Calculated properties

formula	space group	case	theory	remark	result	experiment
GdYIr$_3$Ga	No. 160	at 12 gigapascals	PET-OMat-S (machine-learned potential)	without LO-TO splitting	highest optical phonon frequency at Γ 306 cm⁻¹	-
LiCrGeO4	Imma	temperature: 300, mass of: Li, mass: 65.0	Boltzmann equation in r²SCAN, with Li's mass set to 65	without scattering by spins	b-axis lattice thermal conductivity at room temperature (BTE, r2SCAN) with the atomic mass of one element changed 16.38 W m-1 K-1; κ$_L$ along c at room temperature (r2SCAN BTE, mass of one atomic species changed) 17.56 W m-1 K-1	-
WSnS2Se2	P-3m1	-	vdW-DF2	-	volume per atom 24.7 Å³/atom	-
Sr$_5$Nb$_4$O$_{15}$	No. 164	n-type conduction	r²SCAN+SOC	-	Seebeck coefficient S at T = 600 K and doping concentration 1e+18 cm⁻³ -725 μV/K; Seebeck coefficient S at T = 600 K and doping concentration 1e+19 cm⁻³ -528 μV/K; Seebeck coefficient S at T = 600 K and doping concentration 1e+20 cm⁻³ -337 μV/K; Seebeck coefficient S at T = 600 K and doping concentration 1e+21 cm⁻³ -169 μV/K	-
CsLa2CuTeS3	Cmcm	-	r²SCAN+rVV10	-	zz component of the Cs electric-field-gradient tensor in its principal axis system 5.46 ×10²¹ V/m²; cesium electric field gradient (EFG) asymmetry parameter 0.03; magnitude of C$_Q$(Cs) 0.453 MHz; highest nuclear quadrupole resonance frequency of cesium 0.097 MHz; zz component of the La electric-field-gradient tensor in its principal axis system 4.00 ×10²¹ V/m²; lanthanum electric field gradient (EFG) asymmetry parameter 0.73	-
La3Rh2Ge7	Cmmm	-	r2SCAN meta-GGA	-	unscreened Drude plasma frequency ħω_p 3.75 eV; smallest eigenvalue of the unscreened plasma frequency tensor 2.44 eV; ħω of the lowest plasmon 14.21 eV; solar energy absorption of an opaque layer 42 %; luminous transmittance T$_{lum}$ for a 10 nm thin film 22 %; width of the photon-energy range with hyperbolic dispersion 0.00 eV	-
delafossite CuCrO$_2$	-	-	PBE0	-	computed lowest direct bandgap 4.28 eV	smallest direct gap = 3.24 eV (powder, 295 K, diffuse reflectance)
Sc$_2$PtAg	No. 225	-	r2SCAN meta-GGA	-	G-modulus 39.3 GPa; E 106 GPa; Poisson's ratio σ 0.35; density 8.78 g/cc; bulk modulus −V(∂P/∂V) 121 GPa; universal anisotropy factor A$_U$ 0.17	-
Tl$_2$Cr$_3$S$_6$	No. 12	-	r²SCAN+SOC	-	orbital moment per Tl atom (M ∥ a) 0.003 Bohr magnetons	-
Lu$_2$O$_3$	No. 167	-	r2SCAN meta-GGA	-	frequency of the strongest IR mode 288 cm⁻¹; integrated molar absorption coefficient of the strongest IR band 1817 km/mol; total integrated IR intensity 3990 km/mol; maximum polar LO phonon wavenumber 609 cm⁻¹	-
Cu$_2$CdSnTe$_3$S	No. 8	hole transport	HSE06+SOC	-	maximum power factor divided by relaxation time at room temperature with a Seebeck coefficient magnitude of at least 100 μV/K 5.0 ×10¹⁰ W/(m K² s); maximum power factor divided by relaxation time at 600 K with a Seebeck coefficient magnitude of at least 100 μV/K 21 ×10¹⁰ W/(m K² s)	-
BaSrO$_4$	No. 47	superlattice, 1/1 stacking	r²SCAN+D3(BJ)-ATM	-	formation energy -2.05 eV atom⁻¹	-
CsCaIBr2	I4/mcm	-	r²SCAN+rVV10 shifted to the HSE06 gap	-	long-wavelength index of refraction 1.79; optical permittivity ε$_{opt}$ 3.20; RI at 589 nm 1.83; long-wavelength birefringence 0.026; birefringence Δn at 589 nm 0.030; reciprocal dispersive power 31	-
CaIr0.75Pt0.25O3	Cmcm	random alloy	r2SCAN meta-GGA	-	formation energy -1.87 eV atom⁻¹	-
AuSb$_2$S$_2$	No. 11	-	HSE06+SOC	-	undoped Seebeck coefficient α at room temperature (scattering rate ∝ DOS) 8 μV/K; undoped Seebeck coefficient α at 600 K (scattering rate ∝ DOS) 8 μV/K; undoped Seebeck coefficient α at 900 K (scattering rate ∝ DOS) 5 μV/K	-
TaNbGaC	P-3m1	-	r2SCAN meta-GGA	-	partial DOS of Ta 5d states at E$_F$ per eV and Ta atom 0.66; partial DOS of Nb 4d states at E$_F$ per eV and Nb atom 0.67; partial DOS of Ga 4s states at E$_F$ per eV and Ga atom 0.004; partial DOS of Ga 4p states at E$_F$ per eV and Ga atom 0.13; partial DOS of C 2p states at E$_F$ per eV and C atom 0.062	-
Ba$_2$SrMg$_9$	No. 166	-	r2SCAN meta-GGA	-	5p orbital population per Ba atom (occupied states) 6.0; normalized first moment of the occupied Ba 5p projected density of states about E$_F$ -14.06 eV	-
Ba$_3$Ir$_4$In$_4$	No. 217	-	r2SCAN meta-GGA	-	partial DOS of Ba 5d states at E$_F$ per eV and Ba atom 0.57; partial DOS of Ir 5d states at E$_F$ per eV and Ir atom 1.08; partial DOS of In 5s states at E$_F$ per eV and In atom 0.12; partial DOS of In 5p states at E$_F$ per eV and In atom 0.63	-
NH$_4$BC$_4$N$_4$	No. 88	-	r²SCAN+rVV10	-	electron DOS mass m$_{de}$ 20 m_0; N$_C$ (300 K) 2.3e+21 cm^-3; energy separation to the next conduction band 0.00 eV; valence-band hole effective mass 9.8 m_0; effective hole mass for density of states calculations 15 m_0; 300 K effective density of valence-band states N$_V$ 1.5e+21 cm^-3	-
AgPdF$_6$	No. 2	-	r2SCAN meta-GGA	-	C$_{44}$ 25.2 GPa; C$_{55}$ 20.6 GPa; C$_{66}$ 17.1 GPa; C$_{14}$ 12.3 GPa; C$_{15}$ 10.0 GPa; C$_{16}$ -0.6 GPa	-
La2Pd3PtGe4	P-4m2	-	r2SCAN meta-GGA	-	G-modulus 36.6 GPa; E 99.8 GPa; Poisson's ratio σ 0.36; density 9.23 g/cc; bulk modulus −V(∂P/∂V) 120 GPa; universal anisotropy factor A$_U$ 1.0	-
LuZrBi$_2$(10$\bar{1}$4)	No. 166	-	r2SCAN meta-GGA	-	WF 3.62 eV	-
Al$_2$(CN$_2$)$_3$	No. 167	antisite nitrogen on the aluminum sublattice (N$_{Al}$)	DD-RSH-CAM	-	E(+/0) - E$_{VBM}$ 1.10 eV; donor ionization energy (+/0) 4.45 eV	-
TiRu$_2$O$_6$	No. 14	-	r2SCAN meta-GGA	-	computed electronic band gap 0.00 eV	-
C$_{14}$H$_{11}$NO	No. 2	-	r²SCAN+rVV10 shifted to the HSE06 gap	-	long-wavelength index of refraction 1.83; optical permittivity ε$_{opt}$ 3.35; RI at 589 nm 1.89; long-wavelength birefringence 0.341; birefringence Δn at 589 nm 0.388; reciprocal dispersive power 19	-
FrAcSe$_2$	No. 166	-	r²SCAN+rVV10	-	average Bader volume of Fr 44.7 Å^3; average Bader volume of Ac 26.5 Å^3; average Bader volume of Se 42.6 Å^3	-
SrIrGa	No. 129	-	r2SCAN meta-GGA	-	volume per atom 23.8 Å³/atom	-
SrCaMg2Sn2	P3m1	-	r2SCAN meta-GGA	-	solar energy absorption of an opaque layer 49 %; luminous transmittance T$_{lum}$ for a 10 nm thin film 15 %; width of the photon-energy range with hyperbolic dispersion 0.00 eV; absorptive part ε$_2$ of the interband dielectric function averaged from 800 to 2500 nm 3.6	-
Ca$_2$Pd$_6$Bi	No. 12	-	r2SCAN meta-GGA	-	volume per atom 19.7 Å³/atom	-
RbKCeBr6	P-31c	-	r²SCAN+rVV10	-	zz component of the Rb electric-field-gradient tensor in its principal axis system 1.74 ×10²¹ V/m²; rubidium electric field gradient (EFG) asymmetry parameter 0.00; magnitude of C$_Q$(Rb) 5.61 MHz; highest nuclear quadrupole resonance frequency of rubidium 2.80 MHz; zz component of the K electric-field-gradient tensor in its principal axis system 0.67 ×10²¹ V/m²; potassium electric field gradient (EFG) asymmetry parameter 0.00	-
KAg$_2$PS$_4$	No. 121	-	DFT-LDA	doubtful: it includes the strain energy of another functional's geometry	formation energy -0.53 eV atom⁻¹	-
Bi$_3$InMo$_2$O$_{12}$	No. 15	T = 300 K	r2SCAN meta-GGA	-	median mean free path of heat carriers 11 nm; median group velocity of heat-carrying phonons 1.8 km s⁻¹; median phonon lifetime (heat-carrying modes) 6.9 ps	-